compound & symmetry & system & expt. & method & remark & result \\
\hline
In$_{2}$GaAlSb$_{4}$ & P3m1, No. 156 & - & - & PBE & - & lattice parameter a 4.531 angstrom; lattice constant c 14.96 angstrom \\
TiCuSn & P63mc & - & - & r2SCAN & - & mass density 7.59 g/cm3; energy relative to the most stable decomposition products 9 meV per atom; E$_{coh}$ per atom 4.18 eV/atom; N(E$_{F}$) 0.45 per eV per atom \\
Ag$_{2}$AlInW$_{4}$O$_{16}$ & P2, No. 3 & - & - & SCAN & - & calculated band gap 2.28 eV \\
Cs$_{3}$AgCl$_{2}$ & P4/mmm, No. 123 & - & - & HSE06 & - & calculated band gap 1.16 eV \\
Fe$_{2}$GeSe$_{4}$ & Pmn2$_{1}$, No. 31 & - & - & a study of an altermagnet's splitting in HSE06 (with r2SCAN's k-mesh correction) & from a coarse k-mesh & average altermagnetic splitting ⟨ΔE⟩ from HSE06 0.024 eV \\
LiPt$_{2}$ & Fd$\bar{3}$m, No. 227 & - & - & PBE & - & density of states within about 0.2 eV of the Fermi energy 0.387 states/eV per atom \\
Cs$_{3}$AlO$_{3}$ & C2/m, No. 12 & - & - & G₀W₀@r2SCAN & - & calculated smallest vertical QP gap minus fundamental QP gap (G₀W₀ without e–h interaction) 0.14 eV \\
Sr$_{2}$ZnO$_{2}$Br$_{2}$ & I4/mmm, No. 139 & - & - & r2SCAN+rVV10 & - & electron–hole mass asymmetry (larger mean mass divided by smaller) 1.89 \\
Sc3Co2Ge3 & Cmcm & - & - & PBE & - & magnetic moment 0.00 μ_B/atom \\
Bi$_{4}$GeTe$_{7}$ & P$\bar{3}$m1, No. 164 & - & formation enthalpy -191 kJ/mol, or -0.165 eV/atom & vdW-DF-cx & - & E$_{f}$ -0.20 eV/atom \\
LiZnPS$_{4}$ (lithium zinc thiophosphate) & I$\bar{4}$, No. 82 & - & a = 5.738, c = 8.914 Å (diffraction) & PBEsol & - & lattice parameter a 5.723 angstrom; lattice constant c 8.891 angstrom; mass density 2.640 g/cm3; mean nearest-neighbour distance 2.143 angstrom \\
scheelite-type potassium pertechnetate & - & pressurized to 12 GPa & KTcO4 (I41/a) at ambient pressure: volume 16.99 Å³/atom (diffraction) & r2SCAN & - & mean atomic volume 13.3 Å3/atom \\
RuIr & P4/mmm & - & - & LDA & - & lowest ω$_{opt}$(Γ) (< 0 if imaginary) 159.4 cm^-1 \\
LiPN$_{2}$ & I$\bar{4}$2d, No. 122 & uniaxial ε_[100] = +2%, ε$_{⊥}$ = 0 & - & PBEsol & - & average electron effective mass 0.45 m0 \\
NaTlSe$_{2}$ & R$\bar{3}$m, No. 166 & - & - & HSE06 & - & calculated direct band gap 0.91 eV \\
Ga$_{3}$AlAs$_{2}$P$_{2}$ & P1, No. 1 & germanium dopant on a gallium site (site 3 of 3), substituted fraction x = 1/12 & - & PBE & - & calculated widest gap in the density of states around E$_{F}$ 1.095 eV; calculated gap between the highest occupied and lowest unoccupied levels 0.000 eV \\